Computed values

In experiments on BeTe (F-43m), the band gap is 2.7 eV (zincblende). HSE06, with r2SCAN's spin-orbit correction predicts that BeTe (space group F-43m) (light: sun, lifetime: 1, gap: HSE06, bands: semilocal) has a calculated bandgap of the PV cell absorber of 2.24 eV.